Computed values

tetragonal Li2ZnSiS4 [I-4, tetragonal] by GGA-PBEsol (remark: without LO-TO splitting) -> highest phonon wavenumber at q = 0 (without LO–TO splitting) 506 cm⁻¹
monoclinic SO3 [P2_1/c, monoclinic] by r²SCAN+rVV10 (remark: without LO-TO splitting) -> highest phonon wavenumber at q = 0 (without LO–TO splitting) 1523 cm⁻¹
monoclinic MnSbSe4 [C2/m, monoclinic] by r²SCAN+rVV10 (remark: without LO-TO splitting) -> highest phonon wavenumber at q = 0 (without LO–TO splitting) 279 cm⁻¹
CaS2C2O6Br6 [R-3] by SevenNet-0+D3(BJ) (machine-learned potential) (remark: without LO-TO splitting) -> highest phonon wavenumber at q = 0 (without LO–TO splitting) 1167 cm⁻¹
orthorhombic Cu8O8(NO3) [Fmm2, orthorhombic] by r2SCAN meta-GGA (remark: has imaginary modes; without LO-TO splitting) -> highest phonon wavenumber at q = 0 (without LO–TO splitting) 1402 cm⁻¹
tetragonal palladium lead phosphide PdPb3P4 [I-42m, tetragonal] by SevenNet-l3i5 (machine-learned potential) (remark: without LO-TO splitting) -> highest phonon wavenumber at q = 0 (without LO–TO splitting) 272 cm⁻¹
rhombohedral BaLa2Fe intermetallic [R3m, rhombohedral] by r2SCAN meta-GGA (remark: without LO-TO splitting) -> highest phonon wavenumber at q = 0 (without LO–TO splitting) 116 cm⁻¹
tetragonal ordered Mg0.5Zn0.5O [I-42d, tetragonal], ε_biax = -0.75% in the (001) plane by GGA-PBEsol (remark: without LO-TO splitting) -> highest phonon wavenumber at q = 0 (without LO–TO splitting) 551 cm⁻¹
rocksalt NbC by GGA-PBEsol (remark: without LO-TO splitting) -> highest phonon wavenumber at q = 0 (without LO–TO splitting) 541 cm⁻¹; vs experiment: zone-centre TO phonon 17 THz (zone-centre optical mode, TO and LO not distinguished)
cubic Mn4P6N12S [I-43m, cubic] by r2SCAN meta-GGA (remark: without LO-TO splitting) -> highest phonon wavenumber at q = 0 (without LO–TO splitting) 1147 cm⁻¹
hcp Ir [P63/mmc], +2.4% biaxial strain in the (11-20) plane by GGA-PBEsol (remark: without LO-TO splitting) -> highest phonon wavenumber at q = 0 (without LO–TO splitting) 175 cm⁻¹
monoclinic copper zinc indium sulfide Cu2ZnIn2S5 [Cm, monoclinic] by r2SCAN meta-GGA (remark: without LO-TO splitting) -> highest phonon wavenumber at q = 0 (without LO–TO splitting) 351 cm⁻¹
trigonal BaMgPd2Ag2 intermetallic [P-3m1, trigonal] by HSE06 hybrid DFT (remark: without LO-TO splitting) -> highest phonon wavenumber at q = 0 (without LO–TO splitting) 180 cm⁻¹
tetragonal potassium calcium antimonide KCa4Sb3 [P4/mmm, tetragonal] by HSE06 hybrid DFT (remark: without LO-TO splitting) -> highest phonon wavenumber at q = 0 (without LO–TO splitting) 212 cm⁻¹
trigonal strontium lanthanum iron oxide Sr2LaFe3O9 [P-3m1, trigonal] by r²SCAN+U (remark: has imaginary modes; without LO-TO splitting) -> highest phonon wavenumber at q = 0 (without LO–TO splitting) 675 cm⁻¹
Sr2SSe [R-3m] by r2SCAN meta-GGA (remark: without LO-TO splitting) -> highest phonon wavenumber at q = 0 (without LO–TO splitting) 212 cm⁻¹
In3As2 [R-3m], on the lattice of Sc3As2 by PET-OMat-S (machine-learned potential) (remark: without LO-TO splitting) -> highest phonon wavenumber at q = 0 (without LO–TO splitting) 162 cm⁻¹
trigonal ZnHg5S2Te4 [P3m1, trigonal] by PET-OMat-S (machine-learned potential) (remark: without LO-TO splitting) -> highest phonon wavenumber at q = 0 (without LO–TO splitting) 248 cm⁻¹
tetragonal copper gallium bromide CuGaBr4 [I-4, tetragonal] by GGA-PBEsol (remark: without LO-TO splitting) -> highest phonon wavenumber at q = 0 (without LO–TO splitting) 256 cm⁻¹
Al4N3Sb [Pmm2] by GGA-PBEsol (remark: without LO-TO splitting) -> highest phonon wavenumber at q = 0 (without LO–TO splitting) 672 cm⁻¹
monoclinic CoPdNi intermetallic [C2/m, monoclinic] by GGA-PBEsol (remark: without LO-TO splitting) -> highest phonon wavenumber at q = 0 (without LO–TO splitting) 292 cm⁻¹
tetragonal copper cadmium gallium telluride CuCd2GaTe4 [I-4, tetragonal] by HSEsol (remark: without LO-TO splitting) -> highest phonon wavenumber at q = 0 (without LO–TO splitting) 215 cm⁻¹
Hf3Ge3N8 [R-3m] by GGA-PBEsol (remark: without LO-TO splitting) -> highest phonon wavenumber at q = 0 (without LO–TO splitting) 842 cm⁻¹
TeSe2 [C2], -3% uniaxial strain along [010] by PET-OMat-S+D3(BJ) (machine-learned potential) (remark: doubtful: it relaxed to a cell whose proportions differ from the given one's by over 8%; without LO-TO splitting) -> highest phonon wavenumber at q = 0 (without LO–TO splitting) 178 cm⁻¹
Mg2C3 [C2/m], +1.2% uniaxial strain along [001] by DFT-LDA (remark: without LO-TO splitting) -> highest phonon wavenumber at q = 0 (without LO–TO splitting) 1752 cm⁻¹
orthorhombic lithium oxide LiO2 [Pbca, orthorhombic] by r2SCAN meta-GGA (remark: without LO-TO splitting) -> highest phonon wavenumber at q = 0 (without LO–TO splitting) 1233 cm⁻¹
tetragonal ordered Mg0.5Zn0.5Te [I-42d, tetragonal], +1% biaxial strain parallel to (110), zero out-of-plane strain by GGA-PBEsol (remark: without LO-TO splitting) -> highest phonon wavenumber at q = 0 (without LO–TO splitting) 249 cm⁻¹
rhombohedral rubidium gold iodide Rb2AuI [R-3m, rhombohedral] by BLYP (remark: without LO-TO splitting) -> highest phonon wavenumber at q = 0 (without LO–TO splitting) 75 cm⁻¹
trigonal Al8P4As3Sb [P3m1, trigonal] by PET-MAD-S 1.6+D3(BJ) (machine-learned potential) (remark: without LO-TO splitting) -> highest phonon wavenumber at q = 0 (without LO–TO splitting) 462 cm⁻¹
tetragonal lanthanum vanadium oxide LaVO4 [I4_1/a, tetragonal], under 1.5 GPa by GGA-PBEsol (remark: without LO-TO splitting) -> highest phonon wavenumber at q = 0 (without LO–TO splitting) 841 cm⁻¹; vs experiment: LaVO4 (P21/c) at ambient pressure: highest zone-centre phonon 882 cm⁻¹ (single crystal, polarized Raman)
rhombohedral lanthanum bismuth aluminum oxide LaBiAl2O6 [R3, rhombohedral] by SevenNet-l3i5 (machine-learned potential) (remark: without LO-TO splitting) -> highest phonon wavenumber at q = 0 (without LO–TO splitting) 706 cm⁻¹
orthorhombic BaSrCo2Ga2Sn4 [Amm2, orthorhombic], lattice fixed to that of BaSrPt2Ga2Sn4 by r2SCAN meta-GGA (remark: without LO-TO splitting) -> highest phonon wavenumber at q = 0 (without LO–TO splitting) 231 cm⁻¹